DFT results

According to GFN1-xTB (tight binding), Pb5Sn2Se2Te5 (R3m, #160) has an average volume per atom of 27 Å³ per atom.
According to MS2, rocksaline MgWN2 has an average volume per atom of 10 Å³ per atom.
At the PBEsol level, Ag6Cu3AlIn2 (C2/m, #12) shows an average volume per atom of 16 Å³ per atom.
At the r2SCAN level, YPtCuSi2 (P4/nmm, #129) shows an average volume per atom of 17 Å³ per atom.
At the r2SCAN level, Pd5AlSi (P4/mmm, #123) shows an average volume per atom of 15 Å³ per atom.
In the lab, unstrained BeSiN2 (Pna21) shows a volume of 8.36 Å³/atom (diffraction). According to r2SCAN, chalcopyrite BeSiN2 (I-42d) (+2% biaxial strain in the (110) plane) has an average volume per atom of 9 Å³ per atom.
At the r2SCAN level, LaNi2Cu (R3m, #160) shows an average volume per atom of 18 Å³ per atom.
According to r2SCAN+rVV10, LaY2As3 (P-3m1) has an average volume per atom of 26 Å³ per atom.